Computed values

crystal & space group & system & functional & remark & result & experimental value \\
\hline
amorphous Al31.6Ba10.5O57.9 & - & - & r2SCAN & a learned potential made the glass & εs 10.173 & - \\
RbAu3Ga4S8 & Pbam & - & r2SCANh & without LO-TO splitting & ω_max(Γ) 414 1/cm & - \\
RbPd4S2 & Cmmm & (010) surface & r2SCAN & - & specific surface energy 0.35 J/m² & - \\
Bi1 Ca1 Mg14 & Amm2 & - & r2SCAN & - & average QTAIM charge of Ca 1.18 e; average QTAIM charge of Bi -2.31 e & - \\
Au4 Si2 Sr3 & C2/m & - & r2SCAN & - & L* value 80; a* value -2; CIELAB yellow-blue coordinate b* 4; CIE 1976 a,b chroma 4 & - \\
copper aluminum ditelluride (CuAlTe2) & I-42d & - & HSE06 with spin-orbit coupling where it matters, over all directions & - & me* 0.43 m0 & - \\
Ga8 Ir3 Yb3 & Immm & - & r2SCAN & - & magnitude of the Yb spin magnetic moment with spin-orbit coupling 0.15 μ_B; net spin magnetic moment including spin–orbit interaction 0.20 μB per formula unit & - \\
Ca2 Pd1 Zn2 & C2/c & - & r2SCAN & - & average QTAIM charge of Ca 1.34 e; average QTAIM charge of Pd -1.49 e; average QTAIM charge of Zn -0.59 e & - \\
C11H17NO3 & P1 & - & HSE06+D3(BJ) & doubtful & reciprocal of the direction-averaged inverse hole effective mass 5.971 m0 & - \\
Co1 Ga3 Rh2 & P4/mmm & - & r2SCAN & - & Re εr at 633 nm wavelength 3.4; ε2 at 633 nm 16 & - \\
Hf4 N2 Si1 & Cmcm & - & r2SCAN & - & ħω_p (intraband, unscreened) 2.89 eV; minimum principal-axis bare plasma energy ħω_p,min 2.16 eV; lowest bulk plasmon energy 18.74 eV; solar absorptance αs (opaque) 46 %; light transmittance τv of a 10 nm layer 27 %; hyperbolic spectral bandwidth Δ(ħω) 0.00 eV & - \\
amorphous Al2HfO5 & - & Ru dopant on an Al site, mean over sites & HSE06 & this method failed its lab check; a learned potential made the glass & effective correlation energy U for charge state +2 1.20 eV; effective correlation energy U for charge state +1 1.15 eV; effective correlation energy U for charge state 0 1.06 eV & - \\
Cu5 Hf1 Sc4 & P4/mmm & - & r2SCAN & - & L* value 69; a* value 3; CIELAB yellow-blue coordinate b* 12; CIE 1976 a,b chroma 13 & - \\
amorphous FeNbCrSc (atomic ratio Fe:Nb:Cr:Sc = 58:20:11:11) & - & - & r2SCAN & a learned potential made the glass & specific heat capacity in the harmonic approximation at 100 K 0.241 J/g·K; specific heat capacity in the harmonic approximation at 150 K 0.314 J/g·K; specific heat capacity in the harmonic approximation at 200 K 0.349 J/g·K; specific heat capacity in the harmonic approximation at 250 K 0.368 J/g·K; specific heat capacity in the harmonic approximation at 300 K 0.379 J/g·K; specific heat capacity in the harmonic approximation at 400 K 0.391 J/g·K & - \\
As2 Co1 Sc1 & P4/nmm & - & r2SCAN & - & Co quadrupolar coupling magnitude 1.06 MHz; position of the highest-frequency peak in the cobalt NQR spectrum 0.228 MHz & - \\
Pb5I2F8 & R3m & electrons & r2SCAN + spin-orbit coupling & - & absolute Seebeck coefficient S(T = 900 K) at doping level N = 1e+18 cm⁻³ -707 uV/K; absolute Seebeck coefficient S(T = 900 K) at doping level N = 1e+19 cm⁻³ -509 uV/K; absolute Seebeck coefficient S(T = 900 K) at doping level N = 1e+20 cm⁻³ -310 uV/K; absolute Seebeck coefficient S(T = 900 K) at doping level N = 1e+21 cm⁻³ -111 uV/K & - \\
(102) As3 Ca1 Cu4 surface & P4/mmm & - & the study of adsorption in HSE06 (starting from r2SCAN's structures) & - & H adsorption energy (HSE06) 0.003 eV; ΔE_ads(CO) at the HSE06 level -0.41 eV; atomic hydrogen adsorption energy minus CO adsorption energy with the HSE06 hybrid functional 0.41 eV & - \\
Ca2Co2O5 & Ima2 & - & PBEsol & not the ground state; doubtful: the cells may be in different spin or electronic states, so their differences needn't come from the stated change & mean atomic volume 11.4 Å³ per atom & Ca2Co2O5 (Pbcm): volume = 12.01 Å³/atom (300 K, diffraction) \\
Cr1 Mo1 O6 Sn1 & P42nm & at 600 K & r2SCAN+U & - & frequency below which phonons contribute 50% of κL in 100 nm grains 107 1/cm; frequency below which phonons contribute 90% of κL in 100 nm grains 275 1/cm & - \\
Na3Fe2PdO6 & C2/m & - & r2SCAN+U & - & calculated minimum direct band gap 1.37 eV & - \\
(10-10) Ba2 F6 Mg1 surface & P-3m1 & 14.9 Å film & PBEsol & - & valence band maximum below the vacuum level 5.89 eV & - \\
La5 Mg4 Sc1 & P4/mmm & - & r2SCAN & - & number of 5d electrons per lanthanum atom in filled states 2.7; DOS-weighted average of E − EF over occupied La 5d states -1.09 eV; number of 4f electrons per lanthanum atom in filled states 0.1; DOS-weighted average of E − EF over occupied La 4f states -0.61 eV; number of 3d electrons per scandium atom in filled states 1.5; DOS-weighted average of E − EF over occupied Sc 3d states -0.81 eV & - \\
La2 O4 Pd1 & Cmce & - & r2SCAN & - & mean Bader atomic volume of lanthanum 18.1 Å³; mean Bader atomic volume of palladium 17.8 Å³; mean Bader atomic volume of oxygen 12.9 Å³ & - \\
cubic barium yttrium tantalate & - & N dopant on an O site & r2SCAN with HSE06 band edges & further charges may be stable; The perfect crystal gains by a distortion that a defect or a carrier set off in another calculation, so it is probably unstable at 0 K, and these numbers are for the undistorted form & ZPL (e⁻ capture at q = 0) 3.07 eV; lattice reorganization energy λ (e⁻ capture, initial q = 0) 1.28 eV; average phonon energy for electron capture in charge state 0 48 meV; lower limit of the Huang-Rhys parameter for electron capture at q = 0 26.5; classical NMP barrier (e⁻ capture, initial charge state 0) 0.63 eV; emission maximum assuming radiative electron capture by a center of charge 0 1.80 eV & - \\
Cl19 Li1 Nb6 & Pmma & Nb monovacancy, site 4j at 0.19 0.5 0.28, in the growth that favours it most & r2SCAN+rVV10 with HSE06 band edges & further charges may be stable & formation energy with the Fermi level at midgap 0.77 eV & - \\
Ba2 In1 Te4 & P21/m & +2% biaxial strain in the (001) plane & PET-OMAD-S (machine-learned potential) & - & strain energy 3.896 meV atom⁻¹; average of the two in-plane principal stresses (tension taken as positive) 0.794 GPa & - \\
Cs2 Se8 Sn3 Zn1 & P212121 & - & RPBE & it relaxed far from the starting structure & mean atomic volume 42.3 Å³ per atom & volume = 32.44 Å³/atom (293 K, diffraction) \\
CuAu8Sn2 & Immm & - & r2SCAN & - & number of 3d electrons per copper atom in filled states 9.8; DOS-weighted average of E − EF over occupied Cu 3d states -2.42 eV; number of 5d electrons per gold atom in filled states 9.7; DOS-weighted average of E − EF over occupied Au 5d states -4.54 eV; number of 5s electrons per tin atom in filled states 1.7; DOS-weighted average of E − EF over occupied Sn 5s states -7.16 eV & - \\
Cr1 Fe14 Zn1 & Cmmm & - & r2SCAN & - & plasma frequency 4.08 eV; root-mean-square Fermi velocity 3.83 ×10⁵ m/s; resistivity–mean free path product (ρλ) 13.7 ×10⁻¹⁶ Ω m²; lowest plasma frequency ωp 3.96 eV; ħω_p (max) 4.24 eV; ρ × λ (best axis) 12.5 ×10⁻¹⁶ Ω m² & - \\
F2 Sr2 Te1 & P-3m1 & - & r2SCAN & - & shear elastic modulus 26 GPa; tensile modulus 65 GPa & - \\
Au2AlSn & P21/m & - & r2SCAN & - & elastic constant C44 35.9 GPa; elastic constant C55 12.5 GPa; elastic constant C66 44.2 GPa; elastic constant C15 14.6 GPa; elastic constant C25 7.5 GPa; elastic constant C35 -4.3 GPa & - \\
In3GaP4 & P-43m & - & PBEsol & - & calculated bandgap 0.77 eV & In0.75Ga0.25P (P63mc): band gap = 1.6 eV (nanostructure, 10 K, photoluminescence assigned to band-to-band emission) \\